Calculated properties

| formula | symmetry | system | measured | method | remark | result |
|---|---|---|---|---|---|---|
| SnAl2Te | No. 122 | - | - | PET-OMAD-S (machine-learned potential) | - | Voigt–Reuss–Hill shear modulus 21.14 GPa; VRH-averaged elastic modulus E 54.60 GPa; C11 62.57 GPa; C12 35.80 GPa; C13 33.56 GPa; C33 61.82 GPa |
| Nb3HfCa4N8 | No. 166 | - | - | r²SCAN | - | average partial charge on calcium by Bader partitioning 1.39 e; average partial charge on hafnium by Bader partitioning 2.30 e; average partial charge on niobium by Bader partitioning 2.18 e; average partial charge on nitrogen by Bader partitioning -1.80 e |
| Hf4Ni4TlInSb2 | I-4 | on the lattice of Hf4Pt4TlInSb2 | - | MN12-SX | - | theoretical direct gap Eg,dir 0.420 eV |
| Zn2AgNi | No. 123 | - | - | r²SCAN | - | density of states at the Fermi energy 0.33 per eV per atom |
| RuNiLaSrO6 | No. 7 | - | - | r²SCAN+U | - | largest magnetic moment from the spin density integrated over an atomic sphere 1.68 Bohr magnetons; stabilization energy of the best altermagnetic state over the best competing magnetic state -14 meV per magnetic atom |
| VK2Se3 | No. 2 | - | - | r²SCAN+rVV10 shifted to the HSE06 gap | - | n(0) 2.21; high-frequency relative permittivity 4.90; refractive index at 589 nm 2.48; Δn (long-wavelength limit) 0.310; Δn(589 nm) 0.549; threshold energy for direct absorption of 1 per micrometer 2.19 eV |
| CaN6 | Fddd | - | - | vdW-DF-cx | - | theoretical energy band gap 3.5 eV |
| cubic YbPd(111) on tetragonal CuAl2(110) | - | - | - | r²SCAN+rVV10 | - | work of interfacial separation 3.17 J/m^2; shortest interatomic distance across the interface 2.57 Å |
| NaBr3 | No. 2 | - | - | PET-OMAD-S (machine-learned potential) | - | lowest ω_opt(Γ) (< 0 if imaginary) 22.70 cm^-1 |
| In3GaP4 | I-42m | (100) surface, 14.4 Å film | - | MS-PBEl | doubtful: it includes the strain energy of another functional's geometry | surface energy σ 0.9 J/m^2 |
| Mo10U5B24 | No. 59 | - | - | r²SCAN | - | uranium 6d density of states at the Fermi energy per eV per uranium atom 0.15; uranium 5f density of states at the Fermi energy per eV per uranium atom 1.51; molybdenum 4d density of states at the Fermi energy per eV per molybdenum atom 0.44; boron 2p density of states at the Fermi energy per eV per boron atom 0.064 |
| Ta2CaO6 | No. 162 | - | - | PBE0 | - | magnetic moment per atom 0.0 μB per atom |
| CdZn2BeTe4 | No. 111 | - | - | GW (G0W0 from r²SCAN) | - | theoretical energy band gap 2.5 eV |
| Eu3SbO7 | No. 63 | - | - | r²SCAN shifted to the HSE06 gap | - | threshold energy for direct absorption of 1 per micrometer 3.03 eV; theoretical energy difference ΔE (absorption onset minus band gap) 0.20 eV; threshold energy for direct absorption of 10 per micrometer 3.19 eV; direct contribution to the absorption coefficient at 589 nm 0.00 per μm; ideal solar cell efficiency for a 0.5 μm thick absorber with direct absorption only 4.4 % |
| WCuSr2O6 | No. 139 | - | - | r²SCAN+U | - | magnetic moment per atom 0.0 μB per atom |
| trigonal SrGe2 | - | - | volume 25.11 Å³/atom (diffraction) | revPBE | - | volume per atom 27 Å^3/atom |